Calculated properties

At the PBE level, Li (space group Fm-3m) shows an average volume per atom of 20.2 A^3/atom. As measured, it has a volume of 21.35 Å³/atom (diffraction).
At the PBE level, InSc₃O₆ (space group Pm) shows an average volume per atom of 12.8 A^3/atom.
At the r2SCAN level, Y₂OsSi₂ (space group C2/m) shows a largest atomic magnetic moment of 0.07 μB, a μ_0M_s of 0.02 T, an abs(P(E_F)) of 48 % and an energy change from FM to the most stable non-FM ordering of 5 meV per magnetic atom.
At the r2SCAN+U level, CuTiCl₆ (space group P2₁) shows an average volume per atom of 30.3 A^3/atom.
According to r2SCAN, SmSF (space group Amm2) (remark: 4f levels left out) has a calculated E_g (direct) of 1.49 eV. In the lab, SmSF (P4/nmm) shows a band gap of 2.53 eV (optical absorption edge).
At the r2SCAN level, UReB₂ (space group Pnma) shows a current spin polarisation (positive for majority spin) of 0.0 %, a smallest principal plasma frequency of 1.25 eV, a maximum plasma frequency over all directions of 1.74 eV, a ρλ of 39.8 10⁻¹⁶ Ω m², a (ρλ)_min (best transport axis) of 30.1 10⁻¹⁶ Ω m² and a highest ρλ among the transport axes of 47.9 10⁻¹⁶ Ω m².
According to r2SCAN, PbInCl₃ (space group R3c) has an E_form of -1.19 eV per atom.
At the r2SCAN level, CuBSeS (space group Pna21) shows a density ρ of 4.96 g cm⁻³, a decomposition energy ΔE_d (compound minus competing phases) of 33 meV/atom and an E_coh per atom of 4.20 eV per atom.
According to PBE, guyanaite (chromium(III) oxyhydroxide) (space group Pnnm) has a density ρ of 4.53 g cm⁻³, a decomposition energy ΔE_d (compound minus competing phases) of 31 meV/atom and an E_coh per atom of 4.76 eV per atom. As measured, CrO2H (Pnnm) has a density of 4.574 g/cm³ (guyanaite, calculated from X-ray cell).
According to LDA, CdZnSSe (space group P3m1) (in the unit cell of HgZnSSe) has an arithmetic mean of the Voigt and Reuss shear moduli of 23.60 GPa, an aggregate Young's modulus Y (VRH) of 62.80 GPa, an elastic stiffness coefficient c11 of 89.35 GPa, an elastic stiffness coefficient c12 of 45.48 GPa and an elastic stiffness coefficient c13 of 41.18 GPa.
At the PBE0@PBE level, NaNbS₂ (space group P6₃/mmc) (-0.5% [0001] uniaxial strain) shows a calculated energy band gap of 1.65 eV.
At the r2SCAN level, scandium oxyfluoride (ScOF) (space group Pmmn) shows an ε_inf of 3.48.